Q: What does PBEsol give for ordered Zr0.5Ti0.5Cu (Amm2)?
A: The longest distance from Zr to its first shell of neighbours is 3.174 Å.

Q: What does LDA give for HfPdSi (F-43m)?
A: The bulk modulus is 169 GPa.

Q: What does r²SCAN give for LaCuAl3 (I4mm)?
A: The density is 4.80 g/cm³, the energy above competing phases is -31 meV/atom, the cohesive energy is 4.23 eV/atom and the states at Fermi level is 0.27 per eV per atom.

When unstrained AlAs (F-43m) is measured, the volume is 22.67 Å³/atom (diffraction).
Q: What does PBEsol give for B3 AlAs (+1.5% uniaxial strain along [111])?
A: The volume is 23.1 Å³/atom.

Q: What does PBEsol give for NbMo2 (I4/mmm)?
A: The resistivity times mean free path, ρλ (mean over directions) is 8.012 10⁻¹⁶ Ω m², the resistivity times mean free path, ρλ (in the basal plane) is 7.634 10⁻¹⁶ Ω m², the resistivity times mean free path, ρλ (along c) is 8.893 10⁻¹⁶ Ω m², the Poisson's ratio (Hill average) is 0.315, the longitudinal speed of sound in a polycrystal is 6.266 km/s and the transverse speed of sound in a polycrystal is 3.257 km/s.

Q: What does r²SCAN+rVV10 give for Be4AlAsSe4 (I-4)?
A: The density is 4.14 g/cm³, the energy above competing phases is 93 meV/atom and the cohesive energy is 4.10 eV/atom.

Task: estimate the r²SCAN result for γ-TiAl.
Answer: volume 16.1 Å³/atom

Task: estimate the HSE06 result for KTl2Ag3S3 (P63/mmc).
Answer: calculated least direct gap 0.95 eV

When InP (sphalerite, F-43m) at ambient pressure is measured, the band gap is 1.35 eV (at Γ).
Q: What does GW (G0W0 from PBE) give for zinc blende InP (F-43m) (at 4 GPa)?
A: The calculated band gap is 1.54 eV.

Q: What does r²SCAN give for LiSrF3 (Pm-3m)?
A: The volume is 11.1 Å³/atom.

Task: estimate the r²SCAN result for Li2MgIn3 (Pmma) (wavelength: 200, thickness: 10).
Answer: least plasma energy over polarisations 6.16 eV, reflectance at 200 nm 73 %, plasmonic quality −ε1/ε2 at 200 nm 2.49, lightness L* 92, redness a* -1 and yellowness b* 6

Q: What does r²SCAN+U give for Sr3FeO5 (Immm)?
A: The volume is 14.3 Å³/atom.

Q: What does PBEsol give for NaSrP (P63/mmc)?
A: The energy of formation is -0.73 eV/atom.

Q: What does HSE06@PBE give for K4BeP2 (R-3m)?
A: The calculated band gap is 1.90 eV.

Task: estimate the r²SCAN result for HgGeTeO6 (P312).
Answer: shear modulus 38 GPa and Young's modulus 105 GPa

Q: What does LDA give for a 2D slab of BN (P-6m2) (1 layer)?
A: The cleavage energy is 0.16 J/m2.